Computed values

Crystal & Symmetry & Case & experiment & Functional & Result \\
\hline
CrB-type CaSi & Cmcm & - & heat capacity 46.42 J/(mol K) (orthorhombic, 298.15 K), standard entropy 45.2 J/(mol K) (orthorhombic, 298 K) & PBEsol & lowest Γ-point phonon frequency excluding acoustic modes (imaginary reported as negative) 151.3 cm-1; linear CTE α_avg (300 K) 12.75 ×10⁻⁶ K⁻¹; Grüneisen constant γ at 300 K 1.302; isobaric heat capacity at 300 K 46.92 J/(mol K); entropy at 298.15 K 56.14 J/(mol K) \\
TiP2S7 & Fdd2 & - & - & a learned potential, quasi-harmonic to first order, at constant pressure, on a structure that the potential relaxed and DFT didn't & constant-pressure heat capacity at 300 K from a machine-learning potential 209 J/(mol K) \\
Tc6CoGe & P-6m2 & - & - & PBEsol, harmonic & ω_upper/ω_lower for the first phonon band gap (PBEsol, 1 if none) 1; zero-point vibrational energy calculated with PBEsol 34.8 meV/atom; phonon entropy at 298 K calculated with the PBEsol functional 236.0 J/(mol K) \\
beta-cuprous iodide (CuI) & P6_3mc & - & CuI (F-43m): linear thermal expansion coefficient 19.2 10⁻⁶/K, heat capacity 54 J/(mol K) (298 K) & PBEsol & lowest Γ-point phonon frequency excluding acoustic modes (imaginary reported as negative) 38.50 cm-1; linear CTE α_avg (300 K) 13.86 ×10⁻⁶ K⁻¹; basal-plane linear expansion coefficient α_⊥ at 300 K 14.11 ×10⁻⁶ K⁻¹; linear thermal expansion coefficient parallel to the c axis at 300 K 13.35 ×10⁻⁶ K⁻¹; Grüneisen constant γ at 300 K 1.310; isobaric heat capacity at 300 K 49.36 J/(mol K) \\
AcPdSn & Pnma & - & - & PBEsol, quasi-harmonic to first order, at constant pressure, with the electrons' part, if any & PBEsol specific heat at constant pressure at 300 K 77.1 J/(mol K) \\
RbCo4O8 & I4/m & double counting: following, kelvin: 600 & - & PBEsol+DMFT at 600 K & magnetic-ion character at the poorer band edge in DMFT, set to 0 if gapless or if a wide band determines the gap 0.0 %; electronic heat capacity coefficient by DMFT 98 mJ/(mol K²) \\
rock-salt NaF & Fm-3m & at 3 GPa & NaF (Fm-3m) at ambient pressure: linear thermal expansion coefficient 32.2 10⁻⁶/K (powder, 303 K, X-ray diffraction), heat capacity 49.2 J/(mol K); NaF (NaCl structure, Fm-3m) at ambient pressure: Grüneisen parameter 1.51 (from thermal data); NaF (cubic, Fm-3m) at ambient pressure: standard entropy 51.2 J/(mol K) (298 K) & PBEsol & linear CTE α_avg (300 K) 24.28 ×10⁻⁶ K⁻¹; Grüneisen constant γ at 300 K 1.471; isobaric heat capacity at 300 K 45.78 J/(mol K); entropy at 298.15 K 47.68 J/(mol K) \\
LiLuO2 & Pnma & element: Lu & - & PBEsol, harmonic & ω_upper/ω_lower for the first phonon band gap (PBEsol, 1 if none) 1; zero-point vibrational energy calculated with PBEsol 62.6 meV/atom; phonon entropy at 298 K calculated with the PBEsol functional 79.6 J/(mol K); harmonic lattice specific heat at 298 K computed with the PBEsol functional 78.4 J/(mol K); mean vibration frequency ⟨ω⟩ of lutetium atoms with the PBEsol functional 136 cm-1; single-axis r.m.s. vibration amplitude of lutetium at 298 K calculated with the PBEsol functional 0.065 angstrom \\